Calculated properties

SbSF (P21/c) | r²SCAN+rVV10 | calculated band-gap energy 1.99 eV
ZnTiZr$_{2}$ (P4/mmm) | WC | calculated band-gap energy 0.00 eV
Fe$_{3}$Li$_{2}$SbO$_{8}$ (P6$_{3}$mc) | r²SCAN+U | calculated band-gap energy 2.00 eV
Fr2InAmI6 (Fm-3m) | HSE06 | calculated band-gap energy 0.00 eV
Y$_{6}$P$_{2}$Sb$_{3}$As (Cm) | PBEsol | calculated band-gap energy 0.00 eV
BaV4F12 (I4/mmm) | HSE06 | calculated band-gap energy 0.00 eV
MgBi$_{2}$La$_{4}$O$_{4}$ (Cmce) | HSE06 | calculated band-gap energy 0.81 eV
tetradymite-type Sb$_{2}$Te$_{2}$Se (R$\bar{3}$m) | revPBE (remark: it relaxed far from the starting structure) | calculated band-gap energy 0.64 eV [experiment: band gap 0.34 eV (296 K, optical transmission)]
Cr$_{2}$OSBr$_{2}$ (Pmmn), under 1 GPa | HSE06 | calculated band-gap energy 2.13 eV
zinc-blende MgSe (F$\bar{4}$3m) | DD-PBE0 | calculated band-gap energy 4.00 eV [experiment: band gap 4.05 eV (zinc blende, 300 K)]
Ag$_{5}$SbTe$_{4}$ (C2/m) | HSE06 | calculated band-gap energy 0.00 eV
Ge3AsTe6 (P21/m) | HSE06 | calculated band-gap energy 0.00 eV
HfLaNO$_{2}$ (Pmma) | HSE06 | calculated band-gap energy 2.21 eV [experiment: HfLaNO2 (Pnma): band gap 3.35 eV]
ZrAg$_{3}$RbS$_{4}$ (P$\bar{4}$3m) | HSE06 | calculated band-gap energy 2.39 eV
Bi$_{4}$GaSe$_{7}$ (P$\bar{3}$m1) | LDA | calculated band-gap energy 0.00 eV
Ti4VN5 (C2/m) | HSE06 | calculated band-gap energy 0.00 eV
Li$_{2}$N$_{8}$H$_{24}$Te$_{2}$ (P$\bar{1}$) | HSE06 | calculated band-gap energy 2.39 eV
GaKCl$_{4}$ (Pnma) | HSE06 | calculated band-gap energy 6.03 eV
SnGe$_{2}$Se$_{3}$ (P3m1) | HSE06 | calculated band-gap energy 0.48 eV
LiUO$_{5}$B (P2$_{1}$/c) | HSE06 | calculated band-gap energy 3.95 eV
C$_{17}$H$_{12}$F$_{4}$O (P$\bar{1}$) | HSE06 | calculated band-gap energy 3.47 eV
Sc$_{2}$CoO (R$\bar{3}$m), under uniaxial strain of -2% in the [0001] direction | SOGGA | calculated band-gap energy 0.00 eV
Ga$_{6}$InAs$_{7}$ (R3m) | HSE06 | calculated band-gap energy 0.96 eV
In$_{2}$CdTi$_{2}$Zr (I4/mmm) | BEEF-vdW | calculated band-gap energy 0.00 eV
CuYAsO (P4/nmm) | HSE06 | calculated band-gap energy 0.00 eV
UCs$_{2}$S$_{4}$ (I4/mmm) | r2SCAN | calculated band-gap energy 0.73 eV
Pt$_{2}$PdFe (R3m) | HSE06 | calculated band-gap energy 0.00 eV
Mo$_{9}$O$_{26}$ (P2/c) | HSE06 | calculated band-gap energy 0.41 eV
CuC$_{6}$F$_{5}$ (Cmcm) | rev-vdW-DF2 | calculated band-gap energy 2.30 eV
ZnRhTa (Cmcm), non-spin-polarized | r2SCAN | calculated band-gap energy 0.00 eV
AuNiBa$_{6}$ (P$\bar{3}$1c), [1$\bar{1}$00], [0001] shear strain component = +2.25% | HSE06 | calculated band-gap energy 0.00 eV
Mg$_{5}$SrSb$_{4}$ (P$\bar{3}$m1) | HSE06 | calculated band-gap energy 0.88 eV